First-principles data

Ta<sub>3</sub>W(PO<sub>4</sub>)<sub>6</sub> [R3] was studied in r2SCAN+U (remark: without LO-TO splitting), where its ω<sub>max</sub>(Γ) equals 1282 cm⁻¹. CrCoAs<sub>2</sub> [P-3m1] was studied in r2SCAN meta-GGA, where its maximum ρλ over the transport axes equals 18.2 ×10⁻¹⁶ Ω m² and its spin polarization of the current equals 52 %. Sc<sub>6</sub>CBi<sub>2</sub> [Fm-3m] was studied in r2SCAN meta-GGA, where its density of states at the Fermi energy equals 0.58 per eV per atom. Na<sub>3</sub>SbO<sub>4</sub> (011) [P2/c] (top layer O, then 2 Na) was studied in r2SCAN meta-GGA, where its γ<sub>surf</sub> equals 0.72 J/m². Within r2SCAN+U, K4BaCu6O12 [Cmmm] is found to have an E<sub>form</sub> of -1.21 eV/atom. CrAu<sub>12</sub>Zn<sub>3</sub> [P4/mmm] was studied in r2SCAN meta-GGA, where its plasma frequency ω<sub>p</sub> equals 6.31 eV, its root mean square (RMS) electron velocity on the Fermi surface equals 9.02 ×10⁵ m/s, its ρ<sub>0λ</sub> product equals 11.7 ×10⁻¹⁶ Ω m², its minimum unscreened plasma frequency equals 6.03 eV, its maximum plasma energy ħω_p equals 6.44 eV and its ρλ product along the best axis equals 11.3 ×10⁻¹⁶ Ω m². Ag<sub>3</sub>AlGe<sub>2</sub> [Pmma] was studied in r2SCAN meta-GGA, where its cell volume per atom equals 18.8 Å³/atom. Within r2SCAN meta-GGA, Mg<sub>2</sub>Tl [P-62m] is found to have a maximum ρλ over the transport axes of 21.9 ×10⁻¹⁶ Ω m². NpB<sub>12</sub>H<sub>12</sub> [P1] was studied in r2SCAN meta-GGA, where its hole eff. mass (a direction) equals 42 m_0. Within r2SCAN meta-GGA, Ag<sub>6</sub>Al<sub>5</sub> [P-1] is found to have a reflectance at 450 nm of 69 %, a reflectance at 550 nm of 75 %, a reflectance at 633 nm of 76 % and a reflectance at 650 nm of 76 %. Within revPBE+D3, V<sub>6</sub>O<sub>13</sub> [C2/m] is found to have a spin contribution to the V magnetic moment of 0.73 μ_B and a spin contribution to the O magnetic moment of 0.12 μ_B. Within r2SCAN meta-GGA, substitutional sodium on the zirconium site (14-fold site) in Zr<sub>3</sub>Pt<sub>5</sub> [P4/mmm] (site fraction 1/12) is found to have an a of 3.487 Å, a c-axis length of 11.68 Å, a mean dopant–neighbour distance over the 14 closest atoms of 3.108 Å and a change in cell volume per atom of -0.210 %. Within r2SCAN meta-GGA, Hf4CNS2 [P-3m1] is found to have a n(Hf 5d) per atom summed over filled states of 2.7, an occupied Hf 5d band centre relative to E<sub>F</sub> of -4.08 eV, a n(C 2p) per atom summed over filled states of 3.3, an occupied C 2p band centre relative to E<sub>F</sub> of -4.26 eV, a n(N 2p) per atom summed over filled states of 4.0 and an occupied N 2p band centre relative to E<sub>F</sub> of -6.34 eV. Within BEEF-vdW, Nb<sub>3</sub>Mo<sub>3</sub>AgAl [R3] is found to have a cell volume per atom of 16.8 Å³/atom. ordered Ga<sub>0.2</sub>Al<sub>0.8</sub>P<sub>0.2</sub>As<sub>0.8</sub> [R3m] was studied in SCAN, where its reciprocal of the direction-averaged inverse hole effective mass equals 0.246 m_0. Y<sub>6</sub>C<sub>2</sub>O<sub>2</sub>N [C2/m] was studied in r2SCAN meta-GGA, where its volume-normalised absorption cross-section of a small spherical particle in water over 400–700 nm equals 17 μm²/μm³ and its volume-normalised absorption cross-section of a small spherical particle in water over 700–1350 nm equals 12 μm²/μm³. Within TM, Sc substituting for Zr (site 2 of 2) in ZrMoN2 [R-3] (1 in 12) is found to have a density of states within about 0.4 eV of the Fermi energy of 0.319 states/eV per atom. Ta3Ir4Ga [Pmmm] was studied in r2SCAN meta-GGA, where its color coordinate L* equals 76, its CIELAB a* (+ red, − green) equals 0.00, its yellowness (b*) equals -3 and its CIELAB chroma equals 3. Within r2SCAN shifted to the HSE06 gap, Zn3MnSe4 [I-42m] is found to have a theoretical onset–gap separation (E<sub>onset</sub> − E<sub>gap</sub>) of 0.10 eV, a lowest photon energy with direct absorption coefficient α<sub>dir</sub> ≥ 10 μm⁻¹ of 3.54 eV, an optical absorption coefficient for vertical transitions at a wavelength of 589 nm of 0.00 per μm and a maximum theoretical PV efficiency for a 0.5-micrometer-thick absorber (direct absorption only) of 10.8 %. Within HSE06 hybrid DFT, Cu<sub>3</sub>(PO<sub>4</sub>)<sub>2</sub> [P2<sub>1</sub>/c] is found to have a maximum local magnetic moment of 0.79 μ_B, a J<sub>s</sub> of 0.00 T and a ferromagnetic stabilization energy relative to the lowest competing magnetic order of -2 meV per magnetic atom. In experiments on Cu3(PO4)2 (P-1), the ordered moment is 0.68 μB (for Cu). ThCr2Si2-type RbCo2Se2 [I4/mmm] was studied in r2SCAN meta-GGA, where its E<sub>hull</sub> equals 55 meV per atom, its cohesive energy per atom equals 3.65 eV/atom and its ρ equals 5.46 g/cm^3. Within r2SCAN+U, Ba2CaCoNb2F14 [C2/c] (remark: the magnetic order is undecided) is found to have a maximum local magnetic moment of 2.60 μ_B, a J<sub>s</sub> of 0.04 T and a ferromagnetic stabilization energy relative to the lowest competing magnetic order of -16 meV per magnetic atom. PtRuO<sub>4</sub> [I4<sub>1</sub>md] was studied in r2SCAN shifted to the HSE06 gap, where its refractive index at 589 nm (E ⊥ c) equals 4.18 and its index of refraction along c at a wavelength of 589 nm equals 4.09. SrYPuO<sub>6</sub> [P-31c] was studied in r2SCAN+U, where its m(Pu) equals 1.24 μ_B and its m(O) equals -0.08 μ_B. Hf<sub>4</sub>WSe<sub>8</sub>Te<sub>2</sub> [P3m1] was studied in r2SCAN+rVV10, where its cell volume per atom equals 25.3 Å³/atom. Within r2SCAN+rVV10, As<sub>2</sub>SeS<sub>2</sub> [P2<sub>1</sub>/c] is found to have a theoretical band gap of 1.23 eV. As measured, As2SeS2 (amorphous) has an optical gap of 1.79 eV (298 K, photon energy where absorption coefficient is about 8 cm-1, optical transmission). Within r2SCAN meta-GGA, ScTiN2 [R-3m] is found to have an average Sc Bader charge of 1.79 e, an average Ti Bader charge of 1.91 e and an average N Bader charge of -1.85 e. Nb<sub>3</sub>W<sub>3</sub>Mo<sub>2</sub> [Immm] was studied in r2SCAN meta-GGA, where its Mo-site V<sub>zz</sub> equals -1.06 ×10²¹ V/m², its η of the EFG at Mo equals 0.36, its Mo quadrupolar coupling constant C<sub>Q</sub> (absolute value) equals 0.566 MHz and its highest pure quadrupole resonance frequency of molybdenum equals 0.166 MHz. Within r2SCAN+U, Cu<sub>2</sub>NiF<sub>8</sub> [P2<sub>1</sub>/c] is found to have an E<sub>hull</sub> of 95 meV per atom and a ρ of 4.36 g/cm^3. Mn<sub>2</sub>AgZn<sub>9</sub> [P4/mmm] was studied in r2SCAN meta-GGA, where its modulus of rigidity (G) equals 45.3 GPa, its Young's modulus E equals 118 GPa, its Poisson's ratio σ equals 0.30, its ρ equals 7.85 g/cm^3, its bulk modulus (K) equals 97.0 GPa and its Ranganathan–Ostoja-Starzewski anisotropy index equals 1.0. cubic Laves phase LaAl2 [Fd-3m] was studied in r2SCAN meta-GGA, where its ρ equals 4.76 g/cm^3, its formation energy with respect to competing phases equals -66 meV per atom, its cohesive energy per atom equals 4.25 eV/atom and its D(E<sub>F</sub>) equals 0.62 per eV per atom. In the lab, it shows a density of 4.74 g/cm³ (X-ray density). Pd3Au2Zn2 [C2/m] was studied in r2SCAN meta-GGA, where its average atomic basin volume of palladium from Bader analysis equals 15.8 Å^3, its average atomic basin volume of gold from Bader analysis equals 18.7 Å^3 and its average atomic basin volume of zinc from Bader analysis equals 11.2 Å^3.